Experimentally, unstrained SiO2 (amorphous, fused quartz) has a refractive index of 1.46 (visible). Experimentally, unstrained SiO2 (α-quartz, P3121) has an exciton binding energy of 0.6 eV (single crystal, approximate, absorption edge minus first exciton peak). When beta-cristobalite SiO2 in I-42d (+2% uniaxial strain along [110]) is calculated with HSE06+BSE, the binding energy E$_{b}$ of the lowest-energy direct exciton is 1.322 eV and the index of refraction at 589 nm (excitons included) is 1.528.
When HgNpCl$_{5}$ in P-1 is calculated with r²SCAN+rVV10, the mean Hg Bader volume is 26.0 Å³, the mean Np Bader volume is 18.5 Å³ and the mean Cl Bader volume is 30.7 Å³.
Measurements on CdCO3 (R-3c) find a bulk modulus of 98 GPa (powder, 295 K, X-ray P-V data to 7.3 GPa). When otavite (CdCO$_{3}$) in R-3c is calculated with DFT-r2SCAN, the slope of E$_{g}$ versus pressure is 58.5 meV/GPa, the calculated slope of E$_{g}$ versus the natural logarithm of volume is -5.83 eV, the calculated volume deformation potential of the minimum direct band gap is -4.30 eV and the bulk modulus is 99.8 GPa.
When AgPaVS$_{4}$ in Imma is calculated with DFT-HSE06, the calculated min. direct gap is 1.58 eV and the calculated band-gap energy (incl. SOC) is 1.40 eV.